[rVV10] CdAt₂ (space group R3̄m, No. 166), at 0.5 GPa: lowest optical phonon at the zone centre (negative if imaginary) = 36.94 cm⁻¹
[DFT-HSE06] anhydrous copper nitroprusside (FeCuC₅N₆O), +1.2% biaxial strain in the (001) plane: lowest optical phonon at the zone centre (negative if imaginary) = 40.84 cm⁻¹
[DFT-r2SCAN] LaLuO₃ (space group R3̄, No. 148): lowest optical phonon at the zone centre (negative if imaginary) = 110.7 cm⁻¹, mean lattice thermal conductivity at 300 K = 6.115 W/(m K), lattice thermal conductivity across the c axis at 300 K = 6.445 W/(m K), lattice thermal conductivity along the c axis at 300 K = 5.455 W/(m K), mean lattice thermal conductivity at 300 K with a single isotope of each element = 6.116 W/(m K)
[r2SCAN+D3(BJ)] Sn2S3Se (space group P-1), +0.8% biaxial strain in the (100) plane: lowest optical phonon at the zone centre (negative if imaginary) = 69.07 cm⁻¹
[SevenNet-l3i5 (machine-learned potential)] ordered Mg₀.₂₅Hg₀.₂₅Zn₀.₂₅Cd₀.₂₅Te (space group Cm, No. 8), -3% biaxial strain in the (010) plane: lowest optical phonon at the zone centre (negative if imaginary) = 20.14 cm⁻¹
[DFT-r2SCAN] CdZn₅Se₆ (space group P3m1, No. 156): lowest optical phonon at the zone centre (negative if imaginary) = 27.92 cm⁻¹, mean lattice thermal conductivity at 300 K = 7.739 W/(m K), lattice thermal conductivity across the c axis at 300 K = 8.978 W/(m K), mean lattice thermal conductivity at 300 K with a single isotope of each element = 8.066 W/(m K) [experiment: CdZn5Se6 (alloy, F-43m): thermal conductivity = 3.946 W/(m K) (295 K, photopyroelectric diffusivity and effusivity)]
[DFT-PBEsol] Zn₆HgSe₃Te₄ (space group R3m, No. 160), on the lattice of Cd6HgSe3Te4: lowest optical phonon at the zone centre (negative if imaginary) = 19.60 cm⁻¹
[PBEsol+U] AlAsO₄ (space group F4̄3m, No. 216): lowest optical phonon at the zone centre (negative if imaginary) = -114.7 cm⁻¹, mean electronic relative permittivity = 2.130, long-wavelength refractive index (mean over directions) = 1.459, birefringence (extraordinary less ordinary index) = 0.000 [experiment: AlAsO4 (trigonal, P3121): refractive index = 1.596 (at 589.6 nm)]
[DFT-r2SCAN] SrBa₂Br₅Cl (space group Cm, No. 8): lowest optical phonon at the zone centre (negative if imaginary) = 50.56 cm⁻¹, mean electronic relative permittivity = 3.035, long-wavelength refractive index (mean over directions) = 1.742
[DFT-HSE06] ordered Mg₀.₂Zn₀.₈S₀.₂Se₀.₈ (space group I4̄m2, No. 119), -1% uniaxial strain along [001]: lowest optical phonon at the zone centre (negative if imaginary) = 50.39 cm⁻¹
[DFT-HSE06] Sr2NiAuP2 (space group P-6m2): lowest optical phonon at the zone centre (negative if imaginary) = 69.30 cm⁻¹
[DFT-r2SCAN] LaCo₂Ga₂B (space group P4/mmm, No. 123): lowest optical phonon at the zone centre (negative if imaginary) = 113.6 cm⁻¹
[DFT-PBEsol] Cd3Hg2Zn2Te7 (space group R3m): lowest optical phonon at the zone centre (negative if imaginary) = 14.98 cm⁻¹, mean lattice thermal conductivity at 300 K = 1.734 W/(m K), lattice thermal conductivity across the c axis at 300 K = 1.861 W/(m K), lattice thermal conductivity along the c axis at 300 K = 1.480 W/(m K), mean lattice thermal conductivity at 300 K with a single isotope of each element = 1.751 W/(m K)
[PET-OMAD-S (machine-learned potential)] Cr3Si-type Ti₃Pt: lowest optical phonon at the zone centre (negative if imaginary) = 121.7 cm⁻¹
[DFT-r2SCAN] ordered CdS₀.₂₅Se₀.₅Te₀.₂₅ (space group R3m, No. 160): lowest optical phonon at the zone centre (negative if imaginary) = 24.35 cm⁻¹
[DFT-r2SCAN] LaCuO₃ (space group R3̄c, No. 167), +1.2% uniaxial strain along [11-20]: lowest optical phonon at the zone centre (negative if imaginary) = 69.82 cm⁻¹
[DFT-HSE06] Sc2GaAl3 (space group R-3m): lowest optical phonon at the zone centre (negative if imaginary) = 117.0 cm⁻¹
[DFT-PBEsol] HgSc2Se2Te2 (space group C2), -1.5% biaxial strain in the (001) plane: lowest optical phonon at the zone centre (negative if imaginary) = 22.54 cm⁻¹
[DFT-r2SCAN] Ca₆ZrSe₈ (space group Fm3̄m, No. 225), +2.4% biaxial strain in the (111) plane, other dimensions held: lowest optical phonon at the zone centre (negative if imaginary) = 77.23 cm⁻¹, mean electronic relative permittivity = 5.213, long-wavelength refractive index (mean over directions) = 2.283, birefringence (extraordinary less ordinary index) = -0.005
[DFT-r2SCAN] Ti₂PtPdGa₂ (space group P6̄m2, No. 187), at 8 GPa: lowest optical phonon at the zone centre (negative if imaginary) = 83.81 cm⁻¹
[r2SCAN+rVV10] GeGa₂Te₄ (space group R3̄m, No. 166): lowest optical phonon at the zone centre (negative if imaginary) = -53.96 cm⁻¹
[DFT-PBEsol] HfMoGe (space group Pnma, No. 62), +0.5% uniaxial strain along [010]: lowest optical phonon at the zone centre (negative if imaginary) = 83.42 cm⁻¹
[rVV10] ordered ZrS₁.₅Se₀.₅ (space group C2/m, No. 12): lowest optical phonon at the zone centre (negative if imaginary) = 49.31 cm⁻¹
[PET-OMAD-S (machine-learned potential)] SnPb₅Si₂ (space group I4̄, No. 82): lowest optical phonon at the zone centre (negative if imaginary) = 24.80 cm⁻¹